Calculated properties

Ta10Sb5As2Te [Pm] / r²SCAN+rVV10 / incompressibility 121 GPa
Cr5SnS8 [Cm] / DFT-r2SCAN / electronic density of states N(E_F) with SO coupling 0.18 per eV per atom
ordered Cs0.5Rb0.5SbSe2 [C2] / r²SCAN+rVV10 / energy above the convex hull 35 meV atom⁻¹ / cohesive energy 3.05 eV/atom / ρ 4.28 g/cm³ / ΔE_f with SOC -0.794 eV/atom
Ag5In2Ga4 [C2/m] / DFT-r2SCAN / formation enthalpy 0.06 eV/atom
NbV3C2P2 [P3m1] / DFT-r2SCAN / V_zz at the Nb nucleus 1.94 ×10²¹ V/m² / electric field gradient asymmetry η at the niobium nucleus 0.00 / Nb quadrupolar coupling constant C_Q (absolute value) 15.0 MHz / highest-frequency Nb NQR line 2.50 MHz
Ge3C [Imm2] / GFN1-xTB (tight binding) / mean atomic volume 18.2 Å³/atom
Sc4Co5Al [P4/mmm] / DFT-r2SCAN / mean atomic volume 14.7 Å³/atom
crystalline MoZrN2 on amorphous HfO2 with 7 O/nm² between them / r²SCAN with HSE06 band edges (remark: a learned potential made the glass; doubtful) / hole barrier height 2.854 eV
matlockite-type PbBrF / B3LYP (remark: it relaxed far from the starting structure) / cell parameter a 4.147 angstrom / unit cell dimension c 12.944 angstrom [experiment: a = 4.188, c = 7.605 Å (tetragonal)]
shandite-type Ni3Sn2S2 / DFT-r2SCAN / a-axis resistivity at 300 K 29 μΩ-cm / ρ (I ∥ c) at 300 K 71 μΩ-cm [experiment: resistivity 40 μΩ cm (polycrystal, 98% dense, 300 K, Linseis LSR3-800)]
Co3NiPt5 [I4mm] / DFT-r2SCAN / magnetic moment per atom 1.00 Bohr magnetons per atom
tetragonal scheelite BiVO4 / r²SCAN+U / G 46 GPa / modulus of elasticity in tension 125 GPa
CoPdP2O7 [C2] / r²SCAN+U / ⟨q_Bader⟩(Co) 1.52 e / ⟨q_Bader⟩(Pd) 1.06 e / ⟨q_Bader⟩(P) 3.89 e / ⟨q_Bader⟩(O) -1.48 e
perovskite NaFeF3 / r²SCAN+U / iron 3d occupation number per atom 6.1 / band center ε_3d − E_VBM of occupied Fe states -3.29 eV / fluorine 2p occupation number per atom 5.8 / band center ε_2p − E_VBM of occupied F states -5.18 eV
Cu3NbSe4 (100)/LaOBr (001) junction / r²SCAN+rVV10 / minimum distance across the interface d_min 2.45 angstrom
Ba2SrGa [P4/mmm] / DFT-r2SCAN / nearest-neighbour Ba–Ga distance 3.50 angstrom / d_NN(Sr–Sr) 4.19 angstrom
GdYbV2O8 [I-4m2] / DFT-r2SCAN / V_zz at the Gd nucleus 9.08 ×10²¹ V/m² / electric field gradient asymmetry η at the gadolinium nucleus 0.01 / Gd quadrupolar coupling constant C_Q (absolute value) 279 MHz / highest-frequency Gd NQR line 139 MHz
Y2AlSi [Amm2] / DFT-r2SCAN / ρλ along the worst axis 156 ×10⁻¹⁶ Ω m²
MgTi4Co5 (105) [P4/mmm] / DFT-r2SCAN / electron work function 4.26 eV
NaIn(SeO4)2 [C2/m] / DFT-r2SCAN / hole effective mass along b 1.7 m₀ / hole mass along an axis tilted 20° from [10−1] 2.5 m₀ / hole mass along an axis tilted 12° from [101] 17 m₀
Ni3CuAl2 [P3m1] / EAM (force field) (remark: doubtful: it relaxed to a cell whose proportions differ from the given one's by over 8%; without LO-TO splitting) / highest phonon wavenumber at q = 0 (without LO–TO splitting) 299 cm⁻¹
AgTaF6 [P42/mcm] / r²SCAN shifted to the HSE06 gap / long-wavelength limit of the optical refractive index n_∞ 1.57 / optical permittivity ε_opt 2.48 / n(589 nm) 1.59 / long-wavelength birefringence 0.007 / Δn at 589 nm 0.007 / Abbe number V_d 55
CuAu-ordered In0.5Ga0.5P [P-4m2], Vac_In (q = 0), In-rich / DFT-r2SCAN / formation energy before relaxation 4.68 eV
Bi3AsSe3 [P21/m] / r²SCAN+SOC (remark: The undoped crystal's own electrons and holes change the coefficient by 10 μV/K or more up to 10¹⁹ per cm³ at 300 K, up to 10²⁰ at 600 K and up to 10²⁰ at 900 K, and the second set's often at heavier doping and lower temperature too. Those values, of which some even have their sign reversed, hang on the gap, and on giving electrons and holes the same relaxation time. r2SCAN usually makes a gap too narrow. HSE06 gives these bands a gap of 0.04 eV) / intrinsic carrier concentration at 300 K 1.7e+18 cm⁻³ / intrinsic carrier concentration at 600 K 1.4e+19 cm⁻³ / intrinsic carrier concentration at 900 K 4.9e+19 cm⁻³
Na4UMo4O16 [I41/a] / r²SCAN+U / VBM offset between the two spin channels 1.92 eV / opposite-spin conduction band edge above the CBM 0.69 eV
glassy Sc40O60 / DFT-HSE06 (remark: a learned potential made the glass) / calculated E_g including band tails 5.48 eV
CaBi2O(PO4)2 [Pnma] / DFT-r2SCAN / bismuth 6s occupation number per atom 1.8 / band center ε_6s − E_VBM of occupied Bi states -8.23 eV / bismuth 6p occupation number per atom 1.2 / band center ε_6p − E_VBM of occupied Bi states -4.34 eV / phosphorus 3p occupation number per atom 1.0 / band center ε_3p − E_VBM of occupied P states -5.44 eV
NaLaSe2 [R-3m] / r²SCAN+rVV10 / La quadrupolar coupling constant C_Q (absolute value) 16.6 MHz / highest-frequency La NQR line 3.55 MHz / V_zz at the Se nucleus -0.057 ×10²¹ V/m² / electric field gradient asymmetry η at the selenium nucleus 0.00
HgAlSbTe [R3m] / r²SCAN+rVV10 / ρ 6.26 g/cm³ / energy above the convex hull of competing phases 42 meV atom⁻¹ / cohesive energy 2.66 eV/atom
Hf2Au6In [C2/m] / DFT-r2SCAN / interband ε_2 at 0.5 eV 40 / interband ε_2 at 0.75 eV 35 / interband ε_2 at 1 eV 31 / interband ε_2 at 1.25 eV 30 / interband ε_2 at 1.5 eV 28 / interband ε_2 at 2 eV 22
CuTiS2 [R3m] / DFT-r2SCAN / saturation magnetisation μ_0M_s 0.15 T / spin polarization of the density of states at the Fermi level -56 %
Sc5Mg2Rh2Cu [P4/mbm] / DFT-r2SCAN / Sc-3d N(E_F) per eV per Sc atom 0.99 / Rh-4d N(E_F) per eV per Rh atom 0.25 / Cu-3d N(E_F) per eV per Cu atom 0.093